Computed values

Cu2Li4Se3 [I4/mmm]
functional: r²SCAN
r2SCAN electronic dielectric constant: 5.64

fluorite-type H2V, -0.5% biaxial strain in the (001) plane
functional: r²SCAN
resistivity ρ at 300 K: 14.1 uOhm cm

CaNRh [P42/mmc]
functional: anisotropic Eliashberg theory in PBEsol
superconducting critical temperature Tc (anisotropic Migdal–Eliashberg): 4.3 K

Cd5Cl2Te4 [P42/nmc]
functional: r2SCAN+rVV10, averaged at 300 K
direction-averaged hole mass: 0.78 m_0

P3Pd9Sb2Sr [P63/mmc]
functional: r²SCAN
average volume per atom: 18.5 Å³ per atom

Pb3Te4 [R-3m]
functional: r²SCAN
magnetic moment: 0.00 μB per atom

InGa3Al2P6 [P3m1]
functional: PBEsol
average volume per atom: 21.0 Å³ per atom

ordered Ba0.5Sr0.5Si2 [P2/m]
functional: PET-MAD-S 1.6 (machine-learned potential)
bulk modulus B0: 51 GPa

Rb4Br3F [Pm-3m]
functional: PET-OMAD-S (machine-learned potential)
Debye temperature ΘD from the average sound velocity: 156.0 K

Y2Mo3Sn4 [Immm], wavelength: 250, thickness: 10
functional: r²SCAN
smallest eigenvalue of the plasma frequency tensor: 0.94 eV
second-largest principal plasma energy ħω_p as a fraction of the largest: 0.80

CoMo2Ni [Pmmm]
functional: PBEsol
average volume per atom: 12.6 Å³ per atom

C2HfTa [P-3m1]
functional: PBEsol
wavenumber of the lowest-lying optical phonon at the Brillouin zone centre (negative if imaginary): 47.71 cm⁻¹
basal-plane resistivity due to electron-phonon scattering at room temperature: 35.63 uOhm cm
phonon-induced electrical resistivity in the c direction at room temperature: 29.39 uOhm cm
e-ph coupling constant: 0.738
300 K electron mean free path: 4.205 nm

Ba2O6PbW [C2/m]
functional: HSE06
calculated band gap: 3.00 eV

Ag3Pb2Mg2F11 [P-1]
functional: r²SCAN
formation energy: -2.51 eV atom⁻¹

C2FeN2Pd [R-3m]
functional: r²SCAN
formation energy: 0.31 eV atom⁻¹

anatase-type O2Sn [I41/amd]
functional: LDA
calculated band gap: 1.44 eV
measured: O2Sn (rutile, P42/mnm): band gap = 3.5 eV

wurtzite MgTe
functional: PET-OMat-S (machine-learned potential)
average volume per atom: 34.5 Å³ per atom
measured: volume = 33.00 Å³/atom (diffraction)

alpha-Ca, at 2 GPa
functional: MEAM (force field)
average volume per atom: 39.8 Å³ per atom
measured: Ca (Fm-3m) at ambient pressure: volume = 43.93 Å³/atom (298 K, diffraction)

CoNa3O4 [I-42m]
functional: PBE
average volume per atom: 15.1 Å³ per atom

Ni3Sb [I4/mmm]
functional: phonons alone in PBEsol, at 300 K
electron mean free path at room temperature: 6.2 nm

AgKLu2Se4 [Imma]
functional: r²SCAN
density: 6.64 g/cm^3
E_compound − E_competing phases: 61 meV atom⁻¹
cohesive energy: 4.42 eV atom⁻¹

NdPt3Be2 [P6/mmm]
functional: r2SCAN+rVV10
density: 13.62 g/cm^3
E_compound − E_competing phases: -53 meV atom⁻¹
DOS at the Fermi level: 0.27 per eV per atom

TlGaF6 [R-3], (11-26) surface
functional: r2SCAN+rVV10
surface ionization potential (semilocal DFT): 10.09 eV
surface EA (semi-local DFT): 6.48 eV

CsI3Sr [Cmcm]
functional: r2SCAN+rVV10
density: 4.29 g/cm^3
cohesive energy: 3.33 eV atom⁻¹
measured: CsI3Sr (Cmcm): density = 4.25 g/cm³ (single crystal, Eu-doped)